DFT results

amorphous SiLaAlO$_{x}$ (Si:La:Al = 60:24:16)
functional: r2SCAN+rVV10
remark: a learned potential made the glass
phonon entropy at 300 K: 2.03 k_B per atom
E$_{ZPE}$: 90.9 meV/atom

LaYPd$_{5}$Si$_{2}$ (P4/mmm)
functional: r2SCAN
distance to the convex hull: 37 meV/atom
cohesion energy: 5.13 eV/atom
DOS at E$_{F}$: 0.34 per eV per atom
band-structure Sommerfeld coefficient γ$_{band}$: 7.29 mJ/(mol K²)
crystallographic density D$_{x}$: 8.48 g/cc

Sr$_{2}$CaPtO$_{6}$ (P2$_{1}$/c)
functional: r2SCAN
C$_{V}$ at 50 K: 43 J/(mol K)
C$_{V}$ at 100 K: 98 J/(mol K)
C$_{V}$ at 200 K: 170 J/(mol K)
C$_{V}$ at 298 K: 203 J/(mol K)
C$_{V}$ at 600 K: 236 J/(mol K)
C$_{V}$ at 1000 K: 244 J/(mol K)

Heusler Ni$_{2}$VAl
functional: r2SCAN
C$_{V}$ at 50 K: 26.0 J/(mol K)
C$_{V}$ at 100 K: 56.0 J/(mol K)
C$_{V}$ at 200 K: 82.8 J/(mol K)
C$_{V}$ at 298 K: 91.2 J/(mol K)
C$_{V}$ at 600 K: 97.6 J/(mol K)
C$_{V}$ at 1000 K: 98.8 J/(mol K)

Sr2ZnAl2 (C2/m)
functional: r2SCAN
distance to the convex hull: 51 meV/atom
cohesion energy: 2.68 eV/atom
DOS at E$_{F}$: 0.58 per eV per atom
band-structure Sommerfeld coefficient γ$_{band}$: 6.85 mJ/(mol K²)
crystallographic density D$_{x}$: 3.55 g/cc

2H-MoTe2 (P63/mmc)
functional: r2SCAN+rVV10
entropy of lattice vibrations at 50 K: 12.0 J/(mol K)
entropy of lattice vibrations at 100 K: 37.2 J/(mol K)
entropy of lattice vibrations at 200 K: 77.7 J/(mol K)
entropy of lattice vibrations at 298 K: 105.3 J/(mol K)
entropy of lattice vibrations at 600 K: 156.0 J/(mol K)
entropy of lattice vibrations at 1000 K: 193.8 J/(mol K)
measured: standard entropy 115.27 J/(mol K)

SrZn2N2 (P-3m1)
functional: PET-OMAD-S (machine-learned potential)
standard entropy at 298.15 K: 124.50 J/(mol K)

SrNi$_{2}$In (Pmma)
functional: r2SCAN
distance to the convex hull: 79 meV/atom
cohesion energy: 3.58 eV/atom
DOS at E$_{F}$: 0.74 per eV per atom
band-structure Sommerfeld coefficient γ$_{band}$: 7.00 mJ/(mol K²)
crystallographic density D$_{x}$: 6.67 g/cc

Ca3Zn3Ga8 (Immm)
functional: r2SCAN
distance to the convex hull: 46 meV/atom
cohesion energy: 2.79 eV/atom
DOS at E$_{F}$: 0.26 per eV per atom
band-structure Sommerfeld coefficient γ$_{band}$: 8.7 mJ/(mol K²)
crystallographic density D$_{x}$: 5.52 g/cc

Mg$_{8}$InGa$_{2}$ (C2/m)
functional: r2SCAN
distance to the convex hull: 31 meV/atom
cohesion energy: 2.08 eV/atom
DOS at E$_{F}$: 0.33 per eV per atom
band-structure Sommerfeld coefficient γ$_{band}$: 8.6 mJ/(mol K²)
crystallographic density D$_{x}$: 3.20 g/cc

VTaC (P2$_{1}$/m)
functional: PBEsol+DMFT
Sommerfeld coefficient γ: 2.604 mJ/(mol K²)

Ca$_{2}$Sc$_{3}$Ge$_{4}$ (Pnma)
functional: r2SCAN
distance to the convex hull: 0.0 meV/atom
cohesion energy: 4.41 eV/atom
DOS at E$_{F}$: 0.47 per eV per atom
band-structure Sommerfeld coefficient γ$_{band}$: 9.90 mJ/(mol K²)
crystallographic density D$_{x}$: 4.30 g/cc

Fe$_{3}$Ta$_{2}$Se$_{8}$ (Pbam)
functional: r2SCAN
distance to the convex hull: 57 meV/atom
cohesion energy: 4.46 eV/atom
DOS at E$_{F}$: 0.18 per eV per atom
band-structure Sommerfeld coefficient γ$_{band}$: 5.6 mJ/(mol K²)
crystallographic density D$_{x}$: 6.73 g/cc
formation enthalpy with spin-orbit coupling: -0.601 eV/atom

crystalline Au$_{3}$In
functional: r2SCAN
volume change relative to the constituent elements: -6.77 %
enthalpy of formation: -54.32 kJ/mol
energy above competing phases: 0.60 kJ/mol
elastic modulus: 60.300 GPa
B: 126.5 GPa
shear modulus G: 21.2 GPa

YNi2Ga (P63/mmc), -4.5% biaxial strain in the (0001) plane
functional: PBEsol+DMFT
Sommerfeld coefficient γ: 6.900 mJ/(mol K²)

TaB2 (R-3m)
functional: PET-OMAD-S (machine-learned potential)
minimum optical phonon frequency ω$_{min}$ at the Γ point (imaginary modes negative): 330.0 1/cm
orientation-averaged linear thermal expansion coefficient α$_{L}$(300 K): 4.603 10⁻⁶/K
CTE perpendicular to c at 300 K: 4.275 10⁻⁶/K
CTE ∥ c at 300 K: 5.260 10⁻⁶/K
Grüneisen coefficient at a temperature of 300 K: 1.163
C$_{p}$(300 K): 51.45 J/(mol K)
measured: TaB2 (AlB2 type, P6/mmm): heat capacity 48.12 J/(mol K); TaB2 (P6/mmm): linear thermal expansion coefficient 8.4 10⁻⁶/K (293 to 1923 K), linear thermal expansion coefficient 5.85 10⁻⁶/K (polycrystal, in the basal plane, 298 to 1023 K, high-temperature X-ray diffraction), linear thermal expansion coefficient 7.14 10⁻⁶/K (along c, 300 to 1000 K, X-ray diffraction)

In2Si2O7 (C2/m)
functional: r2SCAN
entropy of lattice vibrations at 50 K: 10 J/(mol K)
entropy of lattice vibrations at 100 K: 44 J/(mol K)
entropy of lattice vibrations at 200 K: 118 J/(mol K)
entropy of lattice vibrations at 298 K: 184 J/(mol K)
entropy of lattice vibrations at 600 K: 334 J/(mol K)
entropy of lattice vibrations at 1000 K: 464 J/(mol K)

Sc$_{2}$CuSb$_{4}$ (P-4m2)
functional: r2SCAN
distance to the convex hull: 71 meV/atom
cohesion energy: 3.73 eV/atom
DOS at E$_{F}$: 0.37 per eV per atom
band-structure Sommerfeld coefficient γ$_{band}$: 6.16 mJ/(mol K²)
crystallographic density D$_{x}$: 6.57 g/cc
formation enthalpy with spin-orbit coupling: -0.570 eV/atom

Na9Li3Fe6P8O32 (R3)
functional: a learned potential, harmonic, on a structure that the potential relaxed and DFT didn't
ω$_{upper}$/ω$_{lower}$ of the lowest phonon gap (MLIP, 1 if none): 1.15
ZPE (MLIP): 80.6 meV/atom
vibrational entropy at 298 K from a machine-learning potential: 1137 J/(mol K)

Y3Mg3Cu2Zn (P-62m)
functional: r2SCAN
distance to the convex hull: 14 meV/atom
cohesion energy: 3.20 eV/atom
DOS at E$_{F}$: 0.69 per eV per atom
band-structure Sommerfeld coefficient γ$_{band}$: 14.67 mJ/(mol K²)
crystallographic density D$_{x}$: 4.51 g/cc

Ta$_{2}$WRu (Fm-3m)
functional: r2SCAN
minimum optical phonon frequency ω$_{min}$ at the Γ point (imaginary modes negative): 165.9 1/cm
orientation-averaged linear thermal expansion coefficient α$_{L}$(300 K): 5.070 10⁻⁶/K
Grüneisen coefficient at a temperature of 300 K: 1.673
C$_{p}$(300 K): 96.04 J/(mol K)
standard entropy at 298.15 K: 130.72 J/(mol K)

FeNi3Rh (Cmcm)
functional: r2SCAN
distance to the convex hull: 95 meV/atom
cohesion energy: 4.83 eV/atom
DOS at E$_{F}$: 0.91 per eV per atom
band-structure Sommerfeld coefficient γ$_{band}$: 10.65 mJ/(mol K²)
crystallographic density D$_{x}$: 9.52 g/cc

Sr3FeRhO6 (R-3c)
functional: r2SCAN+U
C$_{V}$ at 50 K: 35 J/(mol K)
C$_{V}$ at 100 K: 103 J/(mol K)
C$_{V}$ at 200 K: 188 J/(mol K)
C$_{V}$ at 298 K: 226 J/(mol K)
C$_{V}$ at 600 K: 260 J/(mol K)
C$_{V}$ at 1000 K: 270 J/(mol K)

Nb$_{3}$SiC (Cmcm)
functional: PBEsol+DMFT at 600 K with a fixed double counting
spectral weight on magnetic ions normalised to the total at the poorer edge of the DMFT energy gap, assigned 0 if there is no gap or a broad band sets it: 0.00 %
electronic heat capacity coefficient by DMFT: 6.95 mJ/(mol K²)